DFT results

CoLaSi2 [Cmcm, orthorhombic] by DFT (PBEsol) => E_form -0.79 eV/atom
BePt [Pm-3m, cubic], (310)-oriented surface by DFT (PBE) => surface formation energy 1.77 J m-2
wurtzite ZnS, at 5 GPa by PET-OMAD-S (machine-learned potential) (remark: without LO-TO splitting) => top zone-centre optical mode 368 cm^-1; vs lab value: ZnS (F-43m) at ambient pressure: highest zone-centre phonon = 277 cm⁻¹ (Raman scattering at room temperature)
CuPrOSe [P4/nmm, tetragonal] by DFT (PBE) => ρ 6.85 g/cm3
wurtzite InP [P63mc, hexagonal] by DD-r²SCANH with spin-orbit coupling => calculated bandgap 1.55 eV; vs lab value: InP (P63mc): band gap = 1.42 eV (nanostructure, 300 K, photoluminescence)
Ga4InAlP4As2 [Cm, monoclinic], -2% biaxial strain in the (100) plane by DFT (r2SCAN) => calculated bandgap 1.54 eV
CrMo [Pm-3m] by LAK => V/N 14.1 Å3/atom
Cr2CuS4 [Pbam, orthorhombic] by DFT (PBE) => V/N 16.5 Å3/atom; vs lab value: Cr2CuS4 (Fd-3m): volume = 16.88 Å³/atom (diffraction)
Al2SiO2N2 [P21/m] by DFT (PBE) => rigidity modulus 76 GPa, modulus of elasticity in tension 196 GPa
c-BN, at 8 GPa by GW (G0W0 from PBE) => calculated minimum direct band gap 11.16 eV; vs lab value: BN (hexagonal (layered), P63/mmc): smallest direct gap = 6.42 eV (film, 300 K, photocurrent excitation spectroscopy)
Ni3Ca4Ge12 [P4mm, tetragonal] by DFT (r2SCAN) => V/N 18.8 Å3/atom
Th2OsI2 [R-3m] by HSE06+D3 => E_form -0.95 eV/atom
stishovite (SiO2) [P42/mnm] by DFT (PBEsol) => a 4.196 Å, cell length c 2.679 Å, ρ 4.230 g/cm3, average nearest-neighbour interatomic distance 1.766 Å; vs lab value: a = 4.173, c = 2.672 Å (stishovite, quenched from high pressure, X-ray diffraction), density = 4.29 g/cm³ (stishovite, quenched, zero pressure)
PbLaBiO4 [I4mm] by DFT (r2SCAN) => V/N 18.3 Å3/atom
NbTi3N4 [Pm-3m, cubic] by DFT (PBE) (remark: without LO-TO splitting) => top zone-centre optical mode 553 cm^-1
Cr5Li4O11 [C2/m, monoclinic] by DFT (r2SCAN) (remark: the magnetic order is undecided) => largest atomic magnetic moment 2.36 Bohr magnetons, saturation magnetization 0.38 T, spin polarization ratio at the Fermi energy (absolute value) 90 %, lowest energy among non-FM spin configurations, referenced to FM -19.1 meV per magnetic atom
IrRu [P4/mmm, tetragonal] by DFT (PBEsol) => ρ 17.78 g/cm3, average nearest-neighbour interatomic distance 2.682 Å, a 2.682 Å, cell length c 3.807 Å, average nearest-neighbor distance at the 12-coordinate Ru site 2.685 Å
AlGaPt [F-43m, cubic] by DFT (r2SCAN) => V/N 17.2 Å3/atom
Na5MnO4 [Pmn21] by DFT (r2SCAN) => ρ 2.92 g/cm3, energy relative to competing phases 20 meV atom⁻¹, atomisation energy per atom 3.64 eV/atom
Ga2As2Te5 [P-3m1] by r²SCAN+rVV10 => E_form -0.17 eV/atom
Be2Li2O3 [C2/m, monoclinic] by DFT (PBEsol) => ρ 2.36 g/cm3
KSi2N3 [C2/c, monoclinic] by DFT (r2SCAN) => calculated direct band gap 3.82 eV
In2GaAlAs4 [Cm] by DFT (PBEsol) => V/N 25.4 Å3/atom
ordered SrZr0.5Ti0.5O3 [I4/m, tetragonal], (100)-oriented surface, 11.2 Å film by vdW-DF => calculated bandgap 3.05 eV